Calculated properties

FeTh₂S₅ (iron thorium sulfide) (space group C2/c, No. 15) by r2SCAN meta-GGA => second-order elastic constant C46 0.6 GPa
glassy Si₁₃.₂Zr₁₂.₅La₉.₁O₆₅.₂ by r2SCAN+rVV10 (remark: a learned potential made the glass) => phonon heat capacity Cv(500 K) in the harmonic approximation 0.563 J/g·K, phonon heat capacity Cv(600 K) in the harmonic approximation 0.587 J/g·K
intermetallic CoGaSn (space group F4̄3m, No. 216) by r2SCAN meta-GGA => 5s orbital population per Sn atom (occupied states) 1.3, barycentre of the filled part of the Sn 5s band referenced to the Fermi energy -7.75 eV, 5p orbital population per Sn atom (occupied states) 2.5, barycentre of the filled part of the Sn 5p band referenced to the Fermi energy -3.68 eV
Hf₂Si(211) (I4/mcm)/CaIn₂P₂(0001) (P6₃/mmc) interface by r2SCAN+rVV10 => shortest distance across the interface 2.58 Å, interface dipole potential step ΔV -0.19 eV
Ag(110) (Fm3̄m)/CuAlTe₂(110) (I4̄2d) interface by r2SCAN+rVV10 with HSE06 band edges (remark: this method failed a lab check: a barrier's change between two metals on one substrate) => barrier height ΦBn 1.43 eV, barrier height ΦBp 0.682 eV
Sc₂NS (space group R3̄m, No. 166) by r2SCAN meta-GGA => second-order elastic constant C11 284 GPa, second-order elastic constant C12 78.7 GPa, second-order elastic constant C13 81.5 GPa, second-order elastic constant C33 272 GPa, second-order elastic constant C44 115 GPa, second-order elastic constant C14 13.1 GPa
intermetallic Y₂NiRu (space group Fm3̄m, No. 225) by r2SCAN meta-GGA => second-order elastic constant C11 174 GPa, second-order elastic constant C12 63.5 GPa, second-order elastic constant C44 44.9 GPa
KRuIO₆ (space group P312, No. 149) by r2SCAN meta-GGA => net magnetization 0.17 T
aluminium titanate (space group Pnnm, No. 58), under biaxial strain of +3% in the (010) plane by DFT (PBEsol) (remark: doubtful: two programs disagree under PBEsol) => strain energy 16.58 meV atom⁻¹
InAl(BO₃)₂ (space group R3̄, No. 148) by r2SCAN, quasi-harmonic to first order => αV/3 at 300 K (r2SCAN) 5.4 ppm/°C, average linear thermal expansion coefficient from 300 to 1000 K calculated with r2SCAN 7.0 ppm/°C, thermodynamic Gruneisen parameter γth at T = 300 K from the r2SCAN meta-GGA 1.12, αV BT (300 K, r²SCAN) 3.01 MPa/K, axial thermal expansivity along a at T = 300 K from r²SCAN 2.9 ppm/°C, coefficient of thermal expansion αb in the b direction at 300 K calculated with r2SCAN 2.9 ppm/°C
Na₂ZnSn₂S₆ (sodium zinc tin sulfide) (space group Fdd2, No. 43), after r2SCAN+rVV10 structural relaxation by CAM-B3LYP => calculated Eg 5.52 eV; vs experiment: band gap = 2.71 eV (orthorhombic)
SrGe₂P₂ (space group P4₂mc, No. 105), Vac_Ge, 4e Wyckoff site, (x, y, z) = (0.33, 0.5, 0.37) by r2SCAN with HSE06 band edges (remark: further charges may be stable) => trap level Et − Ev (+2/+1) 0.03 eV, trap depth Ec − Et (+2/+1) 1.10 eV, trap level Et − Ev (+1/0) 0.18 eV, trap depth Ec − Et (+1/0) 0.94 eV, trap level Et − Ev (0/−4) 1.09 eV, trap depth Ec − Et (0/−4) 0.03 eV
thallium indium sulfide-III (space group P6₃/mmc, No. 194) by HSE06 hybrid DFT => calculated Eg 0.97 eV; vs experiment: TlInS2 (monoclinic layered, C2/c): band gap = 2.23 eV (300 K, optical measurements)
Ti(HAsO₄)₂·H₂O (space group P2₁/c, No. 14) by r2SCAN+rVV10 => effective mass of holes in the b direction 10 m_0, hole eff. mass (2° from bc-plane normal) 17 m_0, hole effective mass at 2° from the c axis 49 m_0
HfZrTiVS₈ (space group P2/m, No. 10) by HSE06 hybrid DFT => largest atomic spin magnetic moment 1.112 Bohr magnetons
silver gallate (space group Pna2₁, No. 33), under biaxial strain of -1% in the (100) plane by TM (remark: doubtful) => directionally averaged hole effective mass (harmonic mean) 3.203 m_0
intermetallic Y₃Ru₃Zn₈ (space group C2/m, No. 12) by DFT (PBEsol) => unit-cell edge length a 13.14 Å, cell parameter along the b axis 8.940 Å, unit-cell edge length c 4.226 Å
hexagonal Rb3Sb (space group P63/mmc), Se on Sb's site, in the growth that favours it most by r2SCAN+rVV10 with HSE06 band edges => defect formation energy at the valence band maximum (q = +1) -0.30 eV, defect formation energy at the valence band maximum (q = 0) 0.34 eV
intermetallic Mg₂PtZn₃ (space group R3̄m, No. 166) by r2SCAN meta-GGA => absolute value of the nuclear quadrupole coupling constant of zinc 21.9 MHz, highest Zn NQR frequency 6.48 MHz
AgZnPS₄ (space group Pna2₁, No. 33) by r2SCAN meta-GGA => √⟨u_a²⟩ of Ag at 298 K 0.161 Å, rms displacement of Ag along the b axis at 298 K 0.166 Å, rms displacement of Ag along c at 298 K 0.140 Å, √⟨u_a²⟩ of Zn at 298 K 0.116 Å, rms displacement of Zn along the b axis at 298 K 0.119 Å, rms displacement of Zn along c at 298 K 0.117 Å
La₃SiO₂N₃ (space group Fmm2, No. 42) by r2SCAN shifted to the HSE06 gap => real part of the refractive index for E ∥ a at 589 nm 2.55, index of refraction along b at a wavelength of 589 nm 2.52, refractive index nc at 589 nm 2.53
intermetallic Zr₅Ti₂In₅ (space group C2/m, No. 12) by r2SCAN meta-GGA => zirconium 4d density of states at the Fermi energy per eV per zirconium atom 0.63, titanium 3d density of states at the Fermi energy per eV per titanium atom 0.73, indium 5s density of states at the Fermi energy per eV per indium atom 0.014, indium 5p density of states at the Fermi energy per eV per indium atom 0.17
CuTi₆N₄ (copper titanium nitride) (space group Cmcm, No. 63) by r2SCAN meta-GGA => imaginary part of the interband dielectric function at 0.5 eV 83, imaginary part of the interband dielectric function at 0.75 eV 49, imaginary part of the interband dielectric function at 1 eV 35, imaginary part of the interband dielectric function at 1.25 eV 27, imaginary part of the interband dielectric function at 1.5 eV 26, imaginary part of the interband dielectric function at 2 eV 17
Ni2Pt3 (space group R-3m) by r2SCAN meta-GGA => maximum ρλ over the transport axes 54.3 ×10⁻¹⁶ Ω m²
Cs₂NaTaTe₃Se (space group Cm, No. 8) by DFT (PBEsol) => bulk elastic modulus 13 GPa
Ti₂BiN (titanium bismuth nitride) (space group P6₃/mmc, No. 194) by r2SCAN meta-GGA => unscreened Drude plasma energy 5.06 eV, minimum unscreened plasma energy over polarizations 4.30 eV, lowest plasmon energy 15.88 eV, localized surface plasmon resonance quality factor −ε1/ε2 at 633 nm 0.25, absorptance averaged over the solar spectrum in the opaque limit 39 %, luminous transmittance T_lum for a 10 nm thin film 27 %
CaSi/Si(100) stack, with interfacial W by r2SCAN meta-GGA => interface energy E_int 0.70 J/m2
BaCu₂ZrS₄ (barium copper zirconium sulfide) (space group I222, No. 23) by r2SCAN meta-GGA => Raman shift Δν̃ of the most intense peak 348 cm⁻¹, percent area of the most intense Raman band 49, absolute Raman efficiency of the dominant peak 2500 ×10⁻⁹ per cm per sr, total Raman scattering efficiency 5100 ×10⁻⁹ per cm per sr, average electronic dielectric constant 6.23
Th₃MoN₆ (thorium molybdenum nitride) (space group Cmc2₁, No. 36) by r2SCAN meta-GGA => V/N 16.1 A^3/atom
stannite copper manganese tin selenide (space group I4̄2m, No. 121), T = 300 K by r2SCAN meta-GGA => 100 × F_cubic/F_harmonic at classical thermal displacements 23, 4ph percentage of the scattering rate of heat-carrying modes 18, coherence contribution to lattice thermal conductivity in percent 2
Pd3Zn (space group Pm-3m), +1.5% biaxial strain in the (001) plane by HSE12 => calculated Eg 0.00 eV
Sc₄AuAsTe₂ (space group P2/m, No. 10) by r2SCAN meta-GGA => maximum ρλ over the transport axes 29.0 ×10⁻¹⁶ Ω m²